First-principles data

HSE06 gives NaNiCo₂F₈ (Cmmm, #65) a maximum magnitude of the atomic-sphere moment μ(Co) of 2.94 μB, a maximum magnitude of the atomic-sphere moment μ(Ni) of 1.75 μB and a maximum magnitude of the atomic-sphere moment μ(F) of 0.13 μB. HSE06 predicts that C24H18CuN2O8 (P-1) has a maximum magnitude of the atomic-sphere moment μ(Cu) of 0.73 μB. HSE06 predicts that Mn₅V₄O₁₂ (C2/c, #15) has a maximum magnitude of the atomic-sphere moment μ(Mn) of 4.03 μB and a maximum magnitude of the atomic-sphere moment μ(V) of 1.55 μB. HSE06 predicts that Ba₂ScIrO₆ (Fm-3m, #225) has a maximum magnitude of the atomic-sphere moment μ(Ir) of 0.90 μB and a maximum magnitude of the atomic-sphere moment μ(O) of 0.11 μB. HSE06 gives CrAmO₄ (I4₁/amd, #141) a maximum magnitude of the atomic-sphere moment μ(Am) of 5.42 μB and a maximum magnitude of the atomic-sphere moment μ(Cr) of 0.88 μB. HSE06 predicts that LiCeSn₂Br₈ (P2/m, #10) has a maximum magnitude of the atomic-sphere moment μ(Ce) of 0.99 μB. HSE06 gives Ba₂YTi₃O₈ (P4/mmm, #123) a maximum magnitude of the atomic-sphere moment μ(Ti) of 0.42 μB. HSE06 predicts that Mn₃PaO₈ (C2/m, #12) has a maximum magnitude of the atomic-sphere moment μ(Mn) of 3.09 μB and a maximum magnitude of the atomic-sphere moment μ(O) of 0.25 μB. HSE06 predicts that SrCo₄As₁₂ (Im-3, #204) has a maximum magnitude of the atomic-sphere moment μ(Co) of 0.85 μB. HSE06 predicts that HfV₃O₉ (Cc, #9) has a maximum magnitude of the atomic-sphere moment μ(V) of 0.64 μB. Measurements on BaFeO2.5 (monoclinic vacancy-ordered perovskite, P21/c) find an ordered moment of 3.8 μB (for Fe, 300 K, neutron powder diffraction). HSE06 gives Ba2Fe2O5 (C2/c) a maximum magnitude of the atomic-sphere moment μ(Fe) of 3.63 μB and a maximum magnitude of the atomic-sphere moment μ(O) of 0.26 μB. HSE06 predicts that Na₂AgMnF₈ (Cmmm, #65) has a maximum magnitude of the atomic-sphere moment μ(Mn) of 2.53 μB, a maximum magnitude of the atomic-sphere moment μ(Ag) of 0.57 μB and a maximum magnitude of the atomic-sphere moment μ(F) of 0.11 μB.